Simulation summary

crocoite (lead(II) chromate) by B3LYP => computed least direct gap 3.65 eV [measured: band gap = 2.3 eV]
PuBiNa$_{2}$O$_{6}$ (space group R3, #146) by HSE => computed least direct gap 1.82 eV
CsPdHBr6 (space group P-1) by HSE => computed least direct gap 1.51 eV, computed band gap with spin-orbit coupling 1.33 eV
Co$_{2}$Sr$_{3}$O$_{6}$ (space group C2/c, #15) by HSE => computed least direct gap 2.76 eV
C17H19ClN2O (space group P-1) by HSE => computed least direct gap 2.53 eV, computed band gap with spin-orbit coupling 2.53 eV
BaLaMnN4 (space group P21/m) by HSE => computed least direct gap 2.17 eV, computed band gap with spin-orbit coupling 2.06 eV
iridium disulphide (space group Pnma, #62) by revPBE => computed least direct gap 0.60 eV [measured: optical gap = 0.9 eV (298 K)]
Ac$_{3}$Si$_{6}$N$_{11}$ (space group Pmmn, #59) by HSE => computed least direct gap 4.36 eV, computed band gap with spin-orbit coupling 4.06 eV
Ni$_{3}$Rb$_{4}$F$_{10}$ (space group I4/mmm, #139) by HSE => computed least direct gap 6.15 eV
ErCl$_{3}$O$_{12}$ (space group P6$_{3}$/m, #176) by HSE (remark: 4f levels left out) => computed least direct gap 7.33 eV
potassium lead chloride (space group P2$_{1}$/c, #14) by PBE+D3 (remark: it relaxed far from the starting structure) => computed least direct gap 3.77 eV [measured: band gap = 4.79 eV (monoclinic)]
InBa$_{2}$SbSe$_{5}$ (space group Cmc2$_{1}$, #36) by SCAN => computed least direct gap 1.55 eV
CeLa$_{2}$Rb$_{3}$Te$_{6}$ (space group C2/m, #12) by r²SCAN+rVV10 => computed least direct gap 1.06 eV, computed band gap with spin-orbit coupling 1.00 eV
YErO$_{2}$Te (space group P2$_{1}$/m, #11) by HSE (remark: 4f levels left out) => computed least direct gap 3.18 eV, computed band gap with spin-orbit coupling 2.50 eV, computed least direct gap with spin-orbit coupling 3.10 eV
monoclinic ytterbium orthoniobate by HSE => computed least direct gap 4.53 eV [measured: optical gap = 4.9 eV (from a fit with excitons, not a Tauc plot, at room temperature, by diffuse reflectance, on a powder)]
NH$_{4}$Be(NH$_{3}$)F$_{3}$·NH$_{3}$ (space group P2$_{1}$2$_{1}$2$_{1}$, #19) by HSE => computed least direct gap 6.96 eV, computed band gap with spin-orbit coupling 6.96 eV
GaNbO4 (space group I-4) by GW (G0W0@r²SCAN) => computed least direct gap 7.68 eV, quasiparticle weight at valence top 0.76, quasiparticle weight at conduction bottom 0.87, computed band gap with spin-orbit coupling 7.68 eV, computed least direct gap with spin-orbit coupling 7.68 eV
ditin pyrophosphate (space group C2/c, #15) by HSE => computed least direct gap 3.39 eV, computed band gap with spin-orbit coupling 3.34 eV, computed least direct gap with spin-orbit coupling 3.34 eV
aluminium antimonide by HSE => computed least direct gap 2.31 eV [measured: smallest direct gap = 2.22 eV (zincblende, 298 K, electroreflectance)]
C$_{11}$H$_{14}$Ag$_{2}$I$_{3}$NS$_{2}$ (space group P$\bar{1}$, #2) by HSE => computed least direct gap 2.99 eV, computed band gap with spin-orbit coupling 2.77 eV, computed least direct gap with spin-orbit coupling 2.80 eV
Au$_{2}$K$_{3}$CsH$_{6}$ (space group P$\bar{3}$m1, #164) by r²SCAN => computed least direct gap 1.67 eV, computed band gap with spin-orbit coupling 1.65 eV
magnesium chloroaluminate (space group C2/c, #15) by HSE => computed least direct gap 6.63 eV, computed band gap with spin-orbit coupling 6.61 eV
Cd$_{4}$CaF$_{10}$ (space group I4/mmm, #139) by HSE => computed least direct gap 5.66 eV, computed band gap with spin-orbit coupling 5.48 eV
YScHfSe5 (space group C2) by r²SCAN+rVV10 => computed least direct gap 1.00 eV